Computed values

r2SCAN run on D03-ordered triiron aluminide finished: Fe spin magnetic moment ms = 2.65 μ_B [measured: ordered moment = 2.14 μB (ordered bcc, for Fe, Fe site with eight Fe neighbours)]
r2SCANh run on calcite-type iron borate (R-3c) finished: Fe spin magnetic moment ms = 4.05 μ_B [measured: ordered moment = 4.7 μB (for Fe, 77 K)]
B3LYP run on Fe2SiO4 (Pnma) finished: Fe spin magnetic moment ms = 3.47 μ_B [measured: ordered moment = 4.4 μB (single crystal, for Fe, single-crystal neutron diffraction)]